{"compound": "delafossite EuCuO2", "method": "HSE06", "calculated Eg (direct) [eV]": 2.18}
{"compound": "Sr2GaSbO6", "space_group": "I4/m", "method": "HSE06", "calculated Eg (direct) [eV]": 3.24, "calculated energy gap including spin-orbit interaction [eV]": 3.23, "calculated min. direct gap (incl. SOC) [eV]": 3.23, "measured": "band gap = 3.52 eV (powder, 295 K, diffuse reflectance)"}
{"compound": "MgGa2Te4", "space_group": "I-4", "method": "GW (G0W0 from r2SCAN)", "calculated Eg (direct) [eV]": 2.81, "quasiparticle residue at the top of the valence band": 0.77, "spectral weight of the quasiparticle peak at the CBM": 0.79, "calculated energy gap including spin-orbit interaction [eV]": 2.32, "calculated min. direct gap (incl. SOC) [eV]": 2.52}
{"compound": "Cs3LuHf2Ge3TeO16", "space_group": "Cm", "method": "r2SCANh", "calculated Eg (direct) [eV]": 5.01, "crystallographic density Dx [g/cm3]": 4.61, "signed distance to the hull of all other phases (positive above) [meV per atom]": 29}
{"compound": "HgCd2O3", "space_group": "Imm2", "method": "HSE06", "calculated Eg (direct) [eV]": 0.31, "calculated energy gap including spin-orbit interaction [eV]": 0.25, "calculated min. direct gap (incl. SOC) [eV]": 0.25}
{"compound": "C14H13IN2O3", "space_group": "P-1", "method": "r2SCAN+rVV10", "calculated Eg (direct) [eV]": 2.41, "calculated energy gap including spin-orbit interaction [eV]": 2.38}
{"compound": "PtC10N2H8Cl2F2", "space_group": "P-1", "method": "HSE06", "calculated Eg (direct) [eV]": 3.71, "calculated energy gap including spin-orbit interaction [eV]": 3.48, "calculated min. direct gap (incl. SOC) [eV]": 3.51}
{"compound": "gamma-Sn3N4", "system": "r2SCAN-optimized structure", "method": "DD-RSH-CAM with spin-orbit coupling", "calculated Eg (direct) [eV]": 1.66, "measured": "band gap = 1.55 eV (γ, spinel)"}
{"compound": "NaSi", "space_group": "C2/c", "method": "HSE06", "calculated Eg (direct) [eV]": 1.77, "calculated energy gap including spin-orbit interaction [eV]": 1.68}
{"compound": "CaAg2GeSe4", "space_group": "I222", "method": "r2SCAN+rVV10", "calculated Eg (direct) [eV]": 0.18}
{"compound": "LiAmS2", "space_group": "R-3m", "method": "HSE06", "calculated Eg (direct) [eV]": 1.96}
{"compound": "CaNi2O4", "space_group": "C2/c", "method": "HSE06", "calculated Eg (direct) [eV]": 2.64}
{"compound": "BaTa2V2O11", "space_group": "R-3m", "method": "GW (G0W0 from r2SCAN)", "calculated Eg (direct) [eV]": 4.66, "quasiparticle residue at the top of the valence band": 0.74, "spectral weight of the quasiparticle peak at the CBM": 0.77, "calculated energy gap including spin-orbit interaction [eV]": 4.56, "calculated min. direct gap (incl. SOC) [eV]": 4.56, "measured": "band gap = 2.36 eV (powder, UV-vis diffuse reflectance)"}
{"compound": "C12H10N4O3", "space_group": "P-1", "method": "HSE06", "calculated Eg (direct) [eV]": 2.86, "calculated energy gap including spin-orbit interaction [eV]": 2.73}
{"compound": "Nd3CuGeS7", "space_group": "P6_3", "method": "HSE06", "remark": "4f levels left out", "calculated Eg (direct) [eV]": 2.81}
{"compound": "Cs2WBr4F2", "space_group": "I4/mmm", "method": "HSE06", "calculated Eg (direct) [eV]": 1.79, "calculated energy gap including spin-orbit interaction [eV]": 1.76}
{"compound": "AlMoSbO6", "space_group": "P-31c", "method": "HSE06", "calculated Eg (direct) [eV]": 1.95}
{"compound": "Ca2CrO4", "space_group": "Pna2_1", "method": "HSE06", "calculated Eg (direct) [eV]": 3.71}
{"compound": "KNa4GaO4", "space_group": "Pbca", "method": "HSE06", "calculated Eg (direct) [eV]": 4.14, "calculated energy gap including spin-orbit interaction [eV]": 4.14}
{"compound": "AgPu(PO4)2", "space_group": "P-1", "method": "r²SCAN", "calculated Eg (direct) [eV]": 0.97}
{"compound": "Si3O6S", "space_group": "P2_1", "method": "HSE06", "calculated Eg (direct) [eV]": 3.32}
{"compound": "KCdCl3", "space_group": "Pnma", "method": "HSE06", "calculated Eg (direct) [eV]": 5.20, "calculated energy gap including spin-orbit interaction [eV]": 5.03}
{"compound": "Sr5Bi3N", "space_group": "I4/mcm", "method": "HSE06", "calculated Eg (direct) [eV]": 1.08, "calculated energy gap including spin-orbit interaction [eV]": 0.84, "calculated min. direct gap (incl. SOC) [eV]": 0.89}
{"compound": "Na2Sc2PaSe6", "space_group": "C2/m", "method": "HSE06", "calculated Eg (direct) [eV]": 1.74}
{"compound": "CaAu2O4", "space_group": "I41/a", "method": "HSE06", "calculated Eg (direct) [eV]": 3.35, "calculated energy gap including spin-orbit interaction [eV]": 3.18, "calculated min. direct gap (incl. SOC) [eV]": 3.18}
{"compound": "Ag2MnP2S6", "space_group": "C2/c", "method": "HSE06", "calculated Eg (direct) [eV]": 3.28}
{"compound": "gamagarite (Ba2FeV2O8(OH))", "method": "r2SCAN+U", "calculated Eg (direct) [eV]": 2.91}
{"compound": "MgMn3I8", "space_group": "R-3m", "method": "r2SCAN+U+rVV10", "calculated Eg (direct) [eV]": 2.95, "calculated energy gap including spin-orbit interaction [eV]": 2.67}
{"compound": "Ca3Ce2ZrP6", "space_group": "C2/m", "method": "HSE06", "calculated Eg (direct) [eV]": 1.24, "calculated energy gap including spin-orbit interaction [eV]": 0.68}
{"compound": "RuO4", "space_group": "C2/c", "method": "HSE06", "calculated Eg (direct) [eV]": 3.57, "calculated energy gap including spin-orbit interaction [eV]": 3.51}
{"compound": "SrFe2(P2O7)2", "space_group": "P-1", "method": "HSE06", "calculated Eg (direct) [eV]": 4.03}
{"compound": "Ag2VI3O11", "space_group": "Pbca", "system": "based on the r²SCAN-rVV10 crystal structure", "method": "r2SCAN0", "calculated Eg (direct) [eV]": 3.00}